Simulation summary

r²SCAN predicts that InSbO3 (#148) has an average volume per atom of 17.8 Å^3/atom.
EAM (force field) gives L10 AuCu (P4/mmm) (+1% biaxial strain in the (001) plane) an average volume per atom of 14.4 Å^3/atom. As measured, unstrained AuCu (P4/mmm) has a volume of 14.39 Å³/atom (diffraction).
MACE-MPA-0 (machine-learned potential) predicts that GaBAsSb (#160) has an average volume per atom of 21.0 Å^3/atom.
PET-OMAD-S (machine-learned potential) predicts that AuZn2 (Fm-3m) has an average volume per atom of 17.9 Å^3/atom.
r²SCAN+rVV10 gives RbHgBr3 (#123) an average volume per atom of 31.8 Å^3/atom.
PBE predicts that alpha-molybdenum diboride (at 16 GPa) has an average volume per atom of 8.4 Å^3/atom. Experimentally, MoB2 (P6/mmm) at ambient pressure has a volume of 8.14 Å³/atom (diffraction).
PBEsol predicts that LiCaF3 (#221) has an average volume per atom of 10.1 Å^3/atom.
r²SCAN+U predicts that NiF3 (nickel trifluoride) (#225) has an average volume per atom of 12.9 Å^3/atom.
SevenNet-l3i5 (machine-learned potential) gives rock-salt hafnium monoboride (#225) an average volume per atom of 14.1 Å^3/atom.
r²SCAN+rVV10 gives AgSb2S3Br (P21/m) an average volume per atom of 24.6 Å^3/atom.
PBE predicts that CsCl-type TmAu has an average volume per atom of 22.4 Å^3/atom. Experiment gives TmAu (Pm-3m) a volume of 21.80 Å³/atom (diffraction).
r²SCAN gives Na2(BF4)(BH4) (#38) an average volume per atom of 11.1 Å^3/atom.
PBE predicts that MoN (molybdenum mononitride) (#194) has an average volume per atom of 10.1 Å^3/atom. In the lab, MoN (P63mc) shows a volume of 10.01 Å³/atom (diffraction).
r²SCAN predicts that BaCO3 (Pmmn) has an average volume per atom of 13.3 Å^3/atom. In experiments on BaCO3 (Pnma), the volume is 15.23 Å³/atom (diffraction).
BKS (force field) predicts that α-quartz silicon dioxide (#152) (+1.2% uniaxial strain along [0001]) has an average volume per atom of 12.8 Å^3/atom. Measurements on unstrained SiO2 (P3221) find a volume of 12.58 Å³/atom (298 K, diffraction).
r²SCAN+rVV10 gives YAc3Te6 (#11) an average volume per atom of 35.5 Å^3/atom.